DFT results

Mn$_{6}$GePo$_{4}$ (I4/mmm)
functional: r²SCAN+rVV10
volume: 26.7 Å³ per atom

Ca$_{2}$RhZn$_{3}$ (R-3m)
functional: DFT-r2SCAN
interband ε2 (0.5 eV): 82
interband ε2 (0.75 eV): 46
interband ε2 (1 eV): 29
interband ε2 (1.25 eV): 28
interband ε2 (1.5 eV): 21
interband ε2 (2 eV): 13

LiGaBr$_{4}$(13-3) surface (P2$_{1}$/c), top layer 0.5 Br (out of LiGaBr$_{4}$), then a half-occupied layer of LiGaBr$_{4}$, LiGaBr$_{3.5}$ (out of LiGaBr$_{4}$) and LiGaBr$_{4}$, from the bulk band edges
functional: r²SCAN+rVV10
surface electron affinity: 3.49 eV

RbAcSn2Cl8 (P-1)
functional: r²SCAN+rVV10
mean Bader charge (Rb): 0.86 e
mean Bader charge (Ac): 2.30 e
mean Bader charge (Sn): 1.30 e
mean Bader charge (Cl): -0.72 e

VAu$_{4}$(231) surface (I4/m)
functional: DFT-r2SCAN
work function: 4.81 eV

CuIn$_{2}$AsTe$_{2}$ (I-4m2)
functional: DFT-r2SCAN
bulk modulus: 52 GPa

ordered Mg$_{2}$Sn$_{0.5}$Ge$_{0.5}$ (R-3m), conduction-band electrons
functional: HSE06+SOC
Seebeck coefficient at 600 K (doping 1e+18 per cm³): -89 μV/K
Seebeck coefficient at 600 K (doping 1e+19 per cm³): -207 μV/K
Seebeck coefficient at 600 K (doping 1e+20 per cm³): -194 μV/K
Seebeck coefficient at 600 K (doping 1e+21 per cm³): -80 μV/K

NbN(10-11) [P-6m2]/LaCuO$_{2}$(01-12) [R-3m] interface
functional: r²SCAN+rVV10 with HSE06 band edges
remark: this method failed a lab check: a barrier's change between two metals on one substrate
electron barrier: 0.513 eV
hole barrier: 3.30 eV

BaSr$_{2}$O$_{3}$ (Immm), $\mathrm{O_{i}}$ defect
functional: r²SCAN with HSE06 band edges
remark: further charges may be stable
emission width at 300 K (hole capture at charge -2): 0.62 eV

honeycomb Na$_{2}$IrO$_{3}$
functional: revPBE
spin moment of Ir: 0.45 μB
experimental value: ordered moment 0.22 μB (single crystal, for Ir, single-crystal neutron diffraction)

Ba$_{2}$AgO$_{3}$ (Immm)
functional: DFT-r2SCAN
elastic constant (C11): 115 GPa
elastic constant (C12): 43.2 GPa
elastic constant (C13): 52.7 GPa
elastic constant (C22): 174 GPa
elastic constant (C23): 70.7 GPa
elastic constant (C33): 176 GPa

Cs$_{2}$MoF$_{7}$ (C2/c)
functional: r²SCAN+U
magnetisation: 0.063 T

Cu2HgSnTeSe3 (Cm)
functional: DFT-r2SCAN
mean distance from Te to its 4 nearest neighbours: 2.675 Å
mean distance from Se to its 4 nearest neighbours: 2.540 Å

NaLiMgCl$_{4}$ (Imma)
functional: DFT-r2SCAN
volume: 22.1 Å³ per atom

Mg2NiZn (Imm2)
functional: DFT-r2SCAN
mean Bader basin volume (Mg): 6.3 Å³
mean Bader basin volume (Ni): 25.9 Å³
mean Bader basin volume (Zn): 23.9 Å³

CsCl-type ErSb
functional: r²SCAN+rVV10
states at the Fermi level per eV per atom of its element (Er 5d): 0.49
states at the Fermi level per eV per atom of its element (Sb 5s): 0.011
states at the Fermi level per eV per atom of its element (Sb 5p): 0.32

AgCu(SO$_{4}$)$_{2}$ (R-3)
functional: r²SCAN+U
electrons per atom (filled shells, Ag 4d): 9.9
band centre from the valence band top (filled shells, Ag 4d): -0.90 eV
electrons per atom (filled shells, Cu 3d): 9.0
band centre from the valence band top (filled shells, Cu 3d): -4.89 eV
electrons per atom (filled shells, S 3p): 1.2
band centre from the valence band top (filled shells, S 3p): -6.55 eV

Pb$_{3}$GeSe$_{4}$ (C2/m)
functional: DFT (LDA)
remark: doubtful: it includes the strain energy of another functional's geometry
formation energy: -0.26 eV per atom

CaSc$_{3}$Rh$_{4}$(01-12) surface (R-3m), top layer a half-occupied layer of Sc, then 2 Rh
functional: DFT-r2SCAN
surface energy: 1.75 J/m²

ZrIrZn$_{2}$ (Pmmn), Mössbauer hyperfine parameters of 193Ir
functional: DFT-r2SCAN
isomer shift against Ir metal (Ir): 0.75 mm/s

RbAgSe$_{4}$ (P2$_{1}$2$_{1}$2$_{1}$)
functional: r²SCAN+rVV10
mean on site force constant (Rb): 27 N/m
mean on site force constant (Ag): 57 N/m
mean on site force constant (Se): 105 N/m

ordered PtSe$_{1.75}$Te$_{0.25}$ (P3m1)
functional: rVV10
volume: 22.3 Å³ per atom

Cu$_{2}$ZnSiTe$_{4}$ (P1)
functional: DFT-HSE06
calculated band gap: 0.99 eV
experimental value: Cu2ZnSiTe4 (stannite, I-42m): band gap 1.47 eV (300 K, direct)

CaV$_{2}$Ga$_{4}$ (I4/mmm)
functional: DFT-r2SCAN
volume: 16.8 Å³ per atom